Within r2SCAN+rVV10, C10H9BrO3 (P21) is found to have an effective mass of electrons of 2.00 m0. Within r²SCAN, Cs2 Cu3 F12 Ir1 (R-3m, #166) is found to have an effective mass of electrons of 11.00 m0. Cl1 O2 Sr1 Tl1 (P2_1/m, #11) was studied in r²SCAN, where its electric field gradient (EFG) Vzz at chlorine nuclei equals 4.50 ×10²¹ V/m², its Cl quadrupolar asymmetry parameter ηQ equals 0.26, its modulus of the chlorine nuclear quadrupole coupling e²Qq/h equals 8.88 MHz and its highest Cl NQR frequency equals 4.49 MHz. Within r²SCAN, C3 In1 Ta4 (P6_3/mmc, #194) is found to have an elastic constant C11 of 448 GPa, an elastic constant C12 of 156 GPa, an elastic constant C13 of 143 GPa, an elastic constant C33 of 384 GPa and an elastic constant C44 of 149 GPa. N2 Sr6 Te3 (I4/mmm, #139) was studied in r2SCAN+rVV10, where its largest phonon frequency in the Brillouin zone equals 475 cm-1, its ωLO,max at Γ equals 473 cm-1, its mean vibrational frequency equals 152 cm-1, its Debye temp. (from avg. phonon frequency) equals 291 K, its max. phononic bandgap width equals 61 cm-1 and its zero-point energy equals 28.2 meV/atom. Within r²SCAN, Al3 Hf1 Rh4 (R-3m, #166) is found to have a reflectance (λ = 450 nm) of 39 %, a reflectance (λ = 550 nm) of 46 %, a reflectance (λ = 633 nm) of 46 % and a reflectance (λ = 650 nm) of 46 %. Within r²SCAN, La6Ni3Sn14 (Pmm2) is found to have a worst-axis ρ0λ of 61.8 ×10⁻¹⁶ Ω m². Within HSE, the (110) Mo1 Pt1 surface (Pmma, #51) (7.0 Å film) is found to have a calculated band-gap energy of 0.00 eV. Within r²SCAN, Cu1 Pd6 Sb2 (C2/m, #12) is found to have a Pd 4d partial density of states at the Fermi level per eV per Pd atom of 0.29, a Cu 3d partial density of states at the Fermi level per eV per Cu atom of 0.15, a Sb 5s partial density of states at the Fermi level per eV per Sb atom of 0.10 and a Sb 5p partial density of states at the Fermi level per eV per Sb atom of 0.41. Ag2 Au2 Ga1 (Cmcm, #63) was studied in r²SCAN, where its interband part of Im ε(ω) at a photon energy of 0.5 eV equals 92, its interband part of Im ε(ω) at a photon energy of 0.75 eV equals 56, its interband part of Im ε(ω) at a photon energy of 1 eV equals 40, its interband part of Im ε(ω) at a photon energy of 1.25 eV equals 24, its interband part of Im ε(ω) at a photon energy of 1.5 eV equals 18 and its interband part of Im ε(ω) at a photon energy of 2 eV equals 10. Al1 La1 Mg2 (F-43m, #216) was studied in r²SCAN, where its La 5d partial density of states at the Fermi level per eV per La atom equals 0.48, its La 4f partial density of states at the Fermi level per eV per La atom equals 0.11 and its Al 3p partial density of states at the Fermi level per eV per Al atom equals 0.13. Within r²SCAN, F6 Li2 Pb1 (P-31m, #162) is found to have an electron DOS effective mass of 0.90 m0, a CB effective density of states at 300 K of 2.2e+19 cm⁻³, a hole effective mass mp* of 8.2 m0, a density of states effective mass of holes of 15 m0, a VB effective density of states at 300 K of 1.5e+21 cm⁻³ and a splitting of the top two valence bands of 0.00 eV. Within r²SCAN, Ba1 Gd1 O3 (R-3c, #167) is found to have a percent a-axis strain at 1% volumetric strain of 0.29 and a per cent change in c-axis length for a unit-cell volume change of 1 per cent of 0.41. Valence-band holes in O3 Sn1 Sr1 (Imma, #74) was studied in r2SCAN + spin-orbit coupling, where its (S²σ/τ)_max at T = 300 K equals 25 ×10¹⁰ W/(m K² s), its (S²σ/τ)_max at T = 600 K equals 47 ×10¹⁰ W/(m K² s) and its (S²σ/τ)_max at T = 900 K equals 54 ×10¹⁰ W/(m K² s). C2H6NO4RbS2 (P2_1/c, #14) was studied in r2SCAN+rVV10, where its electric field gradient (EFG) Vzz at rubidium nuclei equals 1.84 ×10²¹ V/m², its Rb quadrupolar asymmetry parameter ηQ equals 0.39, its modulus of the rubidium nuclear quadrupole coupling e²Qq/h equals 5.95 MHz, its highest Rb NQR frequency equals 3.05 MHz, its electric field gradient (EFG) Vzz at nitrogen nuclei equals 8.48 ×10²¹ V/m² and its N quadrupolar asymmetry parameter ηQ equals 0.74. A (110) surface slab of Al1 Au2 (about 8 Å thick, with Ga for the outermost Al) was studied in HSEsol, where its calculated band-gap energy equals 0.00 eV. Co1 Nb2 Ni1 V2 (Amm2, #38) was studied in r²SCAN, where its worst-axis ρ0λ equals 44.1 ×10⁻¹⁶ Ω m². a CeO2(111) (Fm-3m)/Li3P(0001) (P6_3/mmc) junction was studied in r2SCAN+rVV10 with HSE06 band edges, where its VBO (film relative to the substrate) equals -2.64 eV and its CBO (film relative to the substrate) equals -0.44 eV. F (Fmmm) (at 4 GPa) was studied in SevenNet-l3i5+D3(BJ) (machine-learned potential), where its cell volume per atom equals 9.7 Å3/atom. Within HSE, L21 MnCo2Si is found to have a magnetic moment per atom of 1.25 μB per atom. As measured, MnCo2Si (Fm-3m) has a saturation moment per atom of 1.248 μB (L2_1 full Heusler, 100 K, SQUID magnetometry). Pu3 S8 Ti1 Tl4 (R-3m, #166) was studied in r2SCAN+rVV10, where its formation energy relative to the convex hull equals 38 meV/atom, its atomization energy per atom equals 4.54 eV/atom, its density equals 7.58 g/cm³ and its formation enthalpy with spin-orbit coupling equals -1.360 eV/atom. Au5 Sn1 (C2, #5) was studied in PET-OMAD-S (machine-learned potential), where its cell volume per atom equals 17.8 Å3/atom. When Au5 Sn1 (R32) is measured, the volume is 17.88 Å³/atom (diffraction). Within r²SCAN, the (100) surface of BaSrNb4O12 (P4/mmm) (ending in half a plane of O over SrNb2O2 and, on the other side, ending in half a plane of O over BaNb2O2) is found to have a mean specific surface energy of 1.06 J/m2 and a mean direction-averaged surface stress (tensile positive) of 0.1 N/m. Within HSE, tetragonal BaO2 is found to have an effective mass of electrons of 0.56 m0.